formula  space group  method  remark  K/μ  longitudinal speed of sound [km s⁻¹]  transverse speed of sound [km s⁻¹]  mean sound velocity vm [km s⁻¹]  Debye temperature [K]  minimum lattice thermal conductivity κ_min [W/m-K]  measured
Sc3Fe2Ge3  Cmcm  r²SCAN  metallic, and in good metals electrons carry most of the heat  1.81  5.59  3.15  3.51  405  1.0  -
Cu1 In1 Rh1 Zr1  F4̄3m  r²SCAN  metallic, and in good metals electrons carry most of the heat  3.40  4.82  2.21  2.49  290  0.78  -
Cr1 Fe7  I4/mmm  r²SCAN  metallic, and in good metals electrons carry most of the heat  1.84  5.80  3.26  3.63  475  1.3  -
Al1 Au1 Pt2  P4/mmm  r²SCAN  metallic, and in good metals electrons carry most of the heat  3.59  4.05  1.82  2.06  247  0.69  -
Mg6Ga5Sn  Immm  r²SCAN  metallic, and in good metals electrons carry most of the heat  2.29  4.38  2.30  2.57  286  0.69  -
Al2 Hf1 Ir2 Mn2 Ta1  P4̄m2  r²SCAN  metallic, and in good metals electrons carry most of the heat  2.80  4.60  2.26  2.54  304  0.82  -
α-Tl₂Te₂O₅  -  r2SCAN+rVV10  -  1.71  2.37  1.36  1.51  171  0.41  -
In1 Ni4 Y4  C2/m  r²SCAN  metallic, and in good metals electrons carry most of the heat  4.52  4.10  1.70  1.92  210  0.56  -
Y2AlSb  Amm2  r2SCAN+rVV10  metallic, and in good metals electrons carry most of the heat  1.59  5.08  2.97  3.30  333  0.71  -
C₄H₄O₂  P1̄  r2SCAN+rVV10  -  2.38  3.78  1.96  2.20  308  0.95  -
Fe1 Ge1 Mn1 V1  F4̄3m  r²SCAN  -  1.76  7.29  4.14  4.61  609  1.7  -
Ga2 In1 Ni9  P4/mmm  r²SCAN  metallic, and in good metals electrons carry most of the heat  2.30  5.70  2.99  3.34  440  1.3  -
C3 In1 V4  P6₃/mmc  r²SCAN  metallic, and in good metals electrons carry most of the heat  1.40  8.01  4.85  5.36  718  2.0  -
In1 S6 Ta3  P6₃/mcm  r²SCAN  metallic, and in good metals electrons carry most of the heat  1.34  3.43  2.10  2.31  242  0.52  -
rock-salt PbTe  Fm3̄m  r2SCAN+rVV10  -  1.63  3.16  1.84  2.04  187  0.36  longitudinal speed of sound = 2910 m/s (300 K, ultrasonic pulse-echo), transverse speed of sound = 1600 m/s (NaCl type), mean speed of sound = 1.814 km/s (polycrystal, 295 K, ultrasonic pulse-echo), Debye temperature = 130 K (calorimetric, average over 20-260 K)
BaMg3TiN4  Cm  r²SCAN  -  1.62  7.05  4.10  4.55  563  1.5  -